First-principles data

formula, space group, functional, V/N [A^3/atom], measured
cubic Ga4PN3, "P-43m, #215", PET-MAD-S 1.6 (machine-learned potential), 13, -
LaZn, Pm-3m, revPBE, 28, volume 26.37 Å³/atom (diffraction)